{"formula": "CuSeO4", "sg": "C2221", "xc": "r2SCAN shifted to the HSE06 gap", "real part of the refractive index for E ∥ a at 589 nm": 1.76, "refractive index nb at 589 nm": 1.85, "n (E ∥ c, λ = 589 nm)": 1.81}
{"formula": "monoclinic Cs₂MgPu₂Se₆", "sg": "No. 12", "xc": "r2SCAN+rVV10 shifted to the HSE06 gap", "n (E ∥ c, λ = 589 nm)": 2.32, "refractive index nb at 589 nm": 2.72, "refractive index along a* (λ = 589 nm)": 2.77}
{"formula": "monoclinic K₃LiPd₂O₆", "sg": "No. 12", "xc": "r2SCAN shifted to the HSE06 gap", "n(589 nm, E ⊥ ab)": 2.23, "real part of the refractive index for E ∥ a at 589 nm": 2.60, "refractive index nb at 589 nm": 2.60}
{"formula": "trigonal W₃Se₂S₄", "sg": "No. 156", "xc": "r2SCAN shifted to the HSE06 gap + SOC", "refractive index at 589 nm (E ⊥ c)": 4.39, "n (E ∥ c, λ = 589 nm)": 3.03}
{"formula": "monoclinic C₁₁H₁₃FO₄", "sg": "No. 5", "xc": "r2SCAN+rVV10 shifted to the HSE06 gap", "refractive index n for 589 nm light polarised at 29° to the c axis": 1.66, "refractive index nb at 589 nm": 1.69, "RI at 589 nm (vibration direction 17° from a)": 1.76}
{"formula": "monoclinic C₁₀H₁₂N₂O₅", "sg": "No. 4", "xc": "r2SCAN+rVV10 shifted to the HSE06 gap", "refractive index n for 589 nm light polarised at 6° to the c axis": 1.63, "refractive index nb at 589 nm": 1.69, "refractive index at 589 nm nearly normal to the bc plane": 1.78}
{"formula": "hexagonal CaO", "sg": "No. 194", "experiment": "CaO (Fm-3m): refractive index 1.838 (free lime in clinker), refractive index 1.837 (at 600 nm)", "xc": "r2SCAN shifted to the HSE06 gap", "refractive index at 589 nm (E ⊥ c)": 1.78, "n (E ∥ c, λ = 589 nm)": 1.76}
{"formula": "trigonal SrMgOsO₆", "sg": "No. 149", "xc": "r2SCAN shifted to the HSE06 gap", "refractive index at 589 nm (E ⊥ c)": 2.62, "n (E ∥ c, λ = 589 nm)": 2.61}
{"formula": "CsRh5S8", "sg": "C2/m", "xc": "r2SCAN shifted to the HSE06 gap", "refractive index n for 589 nm light polarised at 22° to the c axis": 4.16, "RI at 589 nm (vibration direction 37° from a)": 4.63, "refractive index nb at 589 nm": 5.83}
{"formula": "Rb4BaSi3O9", "sg": "Ama2", "xc": "r2SCAN shifted to the HSE06 gap", "real part of the refractive index for E ∥ a at 589 nm": 1.63, "refractive index nb at 589 nm": 1.63, "n (E ∥ c, λ = 589 nm)": 1.64}
{"formula": "triclinic Cs₄TcSiS₆", "sg": "No. 1", "xc": "r2SCAN+rVV10 shifted to the HSE06 gap", "RI at 589 nm (vibration direction 11° from a)": 2.20, "refractive index n for 589 nm light polarised at 24° to the c axis": 2.33, "principal refractive index at 589 nm (45° from b)": 2.41}
{"formula": "orthorhombic CsBa₂CoO₄", "sg": "No. 63", "xc": "r2SCAN+U shifted to the HSE06 gap", "real part of the refractive index for E ∥ a at 589 nm": 1.95, "refractive index nb at 589 nm": 1.90, "n (E ∥ c, λ = 589 nm)": 2.03}
{"formula": "orthorhombic Lu₂Cu₂O₅", "sg": "No. 33", "xc": "r2SCAN shifted to the HSE06 gap", "real part of the refractive index for E ∥ a at 589 nm": 2.11, "refractive index nb at 589 nm": 2.00, "n (E ∥ c, λ = 589 nm)": 2.09}
{"formula": "rhombohedral Na₃AuTe₂", "sg": "No. 167", "xc": "r2SCAN+rVV10 shifted to the HSE06 gap", "refractive index at 589 nm (E ⊥ c)": 2.23, "n (E ∥ c, λ = 589 nm)": 2.99}